- cubic Ag3 Cd1 [Pm-3m]: MS2 average DOS within approximately ±0.2 eV of the Fermi level 0.264 states/eV per atom, ⟨v_F⟩ 12.85 10⁵ m/s
- orthorhombic Co1 P1 S1 [Pmn21]: r2SCAN meta-GGA ΔE(VB1–VB2) 0.68 eV
- Li2Cu2HfTe4 [C2/m]: r2SCAN+rVV10 σ_abs/V for a small spherical nanoparticle in water at λ = 400–700 nm 12 μm²/μm³, σ_abs/V for a small spherical nanoparticle in water at λ = 700–1350 nm 2.1 μm²/μm³
- trigonal Cd2 Cs1 H8 K3 [P-3m1]: r2SCAN shifted to the HSE06 gap index of refraction at 589 nm for light polarized perpendicular to the c-axis 1.72, refractive index at 589 nm for light polarized along c 1.76
- rhombohedral Hf3 N8 Zr5 [R-3m]: r2SCAN meta-GGA modulus of rigidity (G) 161 GPa, elastic modulus 403 GPa, Poisson's ratio ν 0.25, volumetric mass density 9.63 g/cm3, bulk modulus under hydrostatic loading 268 GPa, universal elastic anisotropy (A_U) 0.42
- orthorhombic N5 Si3 Y1 [P212121], Mg_Y: r2SCAN with HSE06 band edges (remark: further charges may be stable) zero-phonon line for electron capture in charge state 0 3.87 eV, reorganization energy for electron capture by the q = 0 defect 0.83 eV, average phonon energy for electron capture in charge state 0 82 meV, lower bound to the Huang-Rhys S factor for electron capture at a centre in charge state 0 10.0, classical activation energy for non-radiative electron capture by a centre of charge 0 2.81 eV, emission maximum assuming radiative electron capture by a center of charge 0 3.05 eV
- Sc3SnB [Pm-3m]: PBEsol with spin–orbit coupling λ 0.16, relative contribution of the three lowest phonon branches to λ 6 %, superconducting transition temperature 0.00 K, anisotropic T_c 0.00 K, phonon-enhanced Sommerfeld coefficient 4.1 mJ/(K² mol of formula units), N(E_F) for both spins 0.30 per eV per atom
- tellurobismuthite (Bi2Te3): r2SCAN+rVV10 NN Bi–Te separation 3.06 Å
- orthorhombic Ca1 Fe2 O4 [Cmcm]: r2SCAN meta-GGA incompressibility 177 GPa [observed: Ca1 Fe2 O4 (Pnma): bulk modulus = 181 GPa (synchrotron powder diffraction in a diamond anvil cell)]
- scheelite-type KTcO4, N_O, optimal growth conditions for forming the defect: r2SCAN with HSE06 band edges midgap formation energy 3.22 eV
- rhombohedral Cd1 In1 Li3 [R3m]: GGA-PBEsol modulus of rigidity (G) 20 GPa, elastic modulus 51 GPa
- anticotunnite Li2O: r2SCAN meta-GGA one-dimensional r.m.s. amplitude of vibration of lithium atoms at 0 K 0.082 Å, one-dimensional r.m.s. amplitude of vibration of oxygen atoms at 0 K 0.058 Å